Calculated properties

Compound, Symmetry, Case, lab value, Method, Remark, Result
MgRh6As4, P-6m2, -, -, DFT (r2SCAN), -, shear modulus μ 56.7 GPa; E 155 GPa; Poisson ratio (ν) 0.37; density ρ 9.37 g/cm³; hydrostatic bulk modulus 190 GPa; universal anisotropy index A^U 0.16
Y2CuAu, Fm-3m, on the lattice of Y2CuGa, -, PET-OMat-S (machine-learned potential), -, lowest zone-center optical phonon frequency (negative if imaginary) 57.57 1/cm
B20 cobalt monosilicide, "P213, #198", -, -, GFN1-xTB (tight binding), -, volume 11 Å³ per atom
AgIn4AlSe8, "P-42m, #111", -, -, r2SCAN+rVV10, -, pressure derivative of the band gap 39.6 meV/GPa; calculated bandgap volume deformation potential α_V -1.33 eV; calculated logarithmic volume derivative of the minimum direct bandgap -0.85 eV; hydrostatic bulk modulus 33.5 GPa
WO3(010)/Ag(111) interface, -, -, -, r2SCAN+rVV10, -, interfacial distance 1.76 angstrom
MgFeGeO4, "Imma, #74", temp. 300 K, -, r2SCAN+U, -, percentage ratio of third-order to harmonic forces under classical thermal sampling 17; percent 4-phonon contribution to τ⁻¹ of heat-carrying phonons 3; coherence contribution to lattice thermal conductivity in percent 2
Hf2FeSi2, "C2/m, #12", -, -, DFT (r2SCAN), "metallic, and in good metals electrons carry most of the heat", Pugh ratio (K/G) 1.47; longitudinal speed of sound 5.43 km/s; transverse elastic wave velocity v_t 3.24 km/s; average acoustic velocity 3.59 km/s; Debye temperature θ_D 427 K; κ_min 1.1 W/m·K
Sc2GaB2, "Pmmm, #47", -, -, DFT (r2SCAN), -, ΔH_f -0.8 eV per atom
Ba2CaMoO6, Fm-3m, -, -, DFT (r2SCAN), -, calculated band-gap energy 2.5 eV
Sn7Se2Te5, "C2/m, #12", -, -, DFT (PBEsol), -, volume 30 Å³ per atom
ZnAl2Te3Se, P1, -, -, DFT (r2SCAN), signs depend on the cell's orientation, NLO coefficient d16 -2.11 pm/V; NLO coefficient d13 2.03 pm/V; NLO coefficient d33 1.91 pm/V; NLO coefficient d11 1.76 pm/V
YAlGeO5, "C2/c, #15", -, -, r2SCAN + spin-orbit coupling, -, spin splitting ΔE_VB 0.00 meV; VB spin-splitting coefficient α 0.00 eV Å; spin-splitting energy ΔE (CB) 0.00 meV; conduction-band spin-splitting coefficient α 0.00 eV Å
TaS4, "C2/c, #15", conduction electrons, -, r2SCAN + spin-orbit coupling, "The undoped crystal's own electrons and holes change the coefficient by 10 μV/K or more up to 10¹⁸ per cm³ at 600 K and up to 10¹⁹ at 900 K, and the second set's often at heavier doping and lower temperature too. Those values hang on the gap, and on giving electrons and holes the same relaxation time. r2SCAN usually makes a gap too narrow. HSE06 gives these bands a gap of 1.29 eV", largest ratio of power factor to scattering time at 300 K with a thermopower of at least 100 μV/K in magnitude 9.8 ×10¹⁰ W/(m K² s)
Cd7P10, Fdd2, -, volume 21.49 Å³/atom (diffraction), DFT (r2SCAN), -, volume 22 Å³ per atom
Co2Ni5Pt2, "C2/m, #12", -, -, DFT (r2SCAN), -, abs(m_spin) on Co (SOC) 2.09 μB; abs(m_spin) on Ni (SOC) 0.83 μB; abs(m_spin) on Pt (SOC) 0.32 μB; net spin moment μ_S from a spin-orbit calculation 8.35 μB per formula unit
AcBi3S6, "P21/m, #11", actinium vacancy, -, r2SCAN+rVV10 with HSE06 band edges, further charges may be stable, (1+/1-) charge transition level above the VBM 0.72 eV; (1+/1-) charge transition level below the CBM 1.32 eV; (1-/3-) charge transition level above the VBM 0.80 eV; (1-/3-) charge transition level below the CBM 1.24 eV
KSr3BiO6, "R-3c, #167", -, -, DFT (r2SCAN), -, electron band mass 0.49 m_0
CuGaI3Cl, "P1, #1", -, -, hybrid DFT (HSE06), -, calculated band-gap energy 3.1 eV
ZnCuSi2O6, R3, -, -, DFT (PBEsol), -, mean density of states in a window of roughly ±0.2 eV centred on E_F 0.341 states/eV per atom; spin polarization near the Fermi level -99.87 %; highest spin moment of any atom 0.619 μB
barium thiosilicate (Ba2SiS4), "P21/m, #11", -, -, r2SCAN+rVV10, -, largest phonon frequency in the Brillouin zone 564 1/cm; highest longitudinal-optic mode frequency at the Brillouin zone centre 564 1/cm; phonon band centre 211 1/cm; Debye temperature from the mean lattice vibrational frequency 405 K; largest phonon band gap 105 1/cm; vibrational zero-point energy 39.2 meV per atom
PuRu2SiC, "Cmcm, #63", -, -, DFT (r2SCAN), -, calculated energy gap including spin-orbit interaction 0.00 eV
gallium(III) oxide (Ga2O3), -, "oxygen diffusion via vacancies, β-phase, doubly positive", -, RPA+ on r2SCAN's orbitals, not checked against measurements, migration energy for a single jump over the third-shortest distance (2.81 Å) 2.02 eV
Zr11VO24, "P1, #1", -, -, r2SCAN+U and HSE06, signs depend on the cell's orientation, piezo coefficient d11 1.6 pC/N; piezo coefficient d12 -1.5 pC/N; piezo coefficient d13 0.2 pC/N; piezo coefficient d14 0.4 pC/N; piezo coefficient d15 -1.3 pC/N; piezo coefficient d16 -1.6 pC/N
Ag2HgGeSSe3, Cm, "Sn substituting for Ge, 1 in 4", -, hybrid DFT (HSE06), doubtful: it includes the strain energy of another functional's geometry, substitutional energy -0.2 eV